First-principles data

KBr2Cl (No. 129)
functional: r2SCAN+rVV10
enthalpy of formation: -1.1 eV atom⁻¹

SrSn3Te4 (No. 221)
functional: r²SCAN
harmonic average of the effective mass of holes over crystal directions: 0.050 mₑ

CrAsS4, 2D sheet
functional: PBEsol
remark: not the ground state
WF: 5.7 eV

NbNiB2 (No. 62)
functional: r²SCAN
density: 7.52 g/cc
ΔE vs. competing phases: -35 meV per atom
cohesive energy of the solid: 6.54 eV atom⁻¹
total DOS at the Fermi energy: 0.23 per eV per atom

scheelite-type lutetium orthoarsenate
functional: r2SCANh
net magnetic moment μ: 0.0 Bohr magnetons per atom

NaMgP (No. 129)
functional: r²SCAN
dimensionless Fröhlich parameter α (electrons): 1.41
electron Fröhlich polaron binding energy E_pol: 41.4 meV
hole Fröhlich coupling constant α: 2.42
large hole polaron binding energy: 71.6 meV
mean LO-phonon energy E_LO: 28 meV
optical dielectric constant entering the Fröhlich polaron model: 5.92

Mn4Al5Si3 (No. 99)
functional: r²SCAN
net magnetic moment μ: 0.0 Bohr magnetons per atom

LiIr2Ge (No. 225)
functional: PBEsol
phonon-limited resistivity along the most conductive direction at room temperature: 2.91 micro-ohm cm
resistivity anisotropy ρ_max/ρ_min: 1.00
electron-phonon resistivity at 77 K in the Ziman approximation: 0.48 micro-ohm cm
temperature coefficient of resistivity (TCR) due to electron-phonon scattering at room temperature: 0.367 % per K
Drude transport lifetime τ_tr at room temperature: 32.1 fs
unscreened plasma energy ħω_p calculated with the PBEsol functional: 7.24 eV

LiAlS2 (lithium aluminum disulfide) (No. 33)
functional: r2SCAN+rVV10
remark: without LO-TO splitting
top zone-centre optical mode: 477 1/cm

MoPoTe (Pnma)
functional: r2SCAN, of the electrons alone, at long wavelengths
real part of the refractive index: 3.943
Δn: 1.592

AgCr3V2S8 (Cm)
functional: r²SCAN
remark: the magnetic order is undecided
largest atomic magnetic moment: 2.72 μB
μ_0M_s: 0.32 T
absolute DOS spin polarization at E_F: 100 %
E(lowest non-FM order) − E(FM): -23.3 meV per magnetic atom

vanadium(IV) oxide(B) (No. 12)
functional: r²SCAN
density: 4.07 g/cc
cohesive energy of the solid: 6.09 eV atom⁻¹
observed: density = 4.05 g/cm³ (VO2(B)); VO2 (P21/c): cohesive energy = 5.96 eV per atom (heats of formation)

α-hafnium metal, under 4 GPa
functional: PBEsol
a-axis lattice constant: 3.122 angstrom
c: 4.954 angstrom
density: 14.18 g/cc
average distance from each atom to its closest neighbor: 3.063 angstrom
shortest center-to-vertex distance in the Hf coordination polyhedron: 3.063 angstrom
distance from hafnium to the furthest atom in its first coordination sphere: 3.122 angstrom
observed: Hf (hcp, P63/mmc) at ambient pressure: density = 13.36 g/cm³; Hf (hexagonal, P63/mmc) at ambient pressure: a = 3.19 Å

CsPd5BiS2 (No. 123)
functional: PBEsol, from the Fermi surface
direction-averaged plasma frequency: 3.65 eV

wurtzite zinc(II) sulfide, ε_biax = -2% in the (0001) plane
functional: PBEsol
stiffness matrix element C13: 54.02 GPa
stiffness matrix element C33: 165.9 GPa
stiffness matrix element C44: 27.42 GPa
E(ε) − E(0): 8.889 meV per atom
average in-plane stress (tensile positive): -3.326 GPa
Hill-averaged Poisson ratio: 0.330
observed: unstrained ZnS (P63mc): C13 = 50.9 GPa, C33 = 140.8 GPa, C44 = 28.6 GPa, Poisson's ratio = 0.31 (single crystal)

InAl2N3 (No. 156)
functional: PBEsol
computed direct gap E_g,dir: 1.139 eV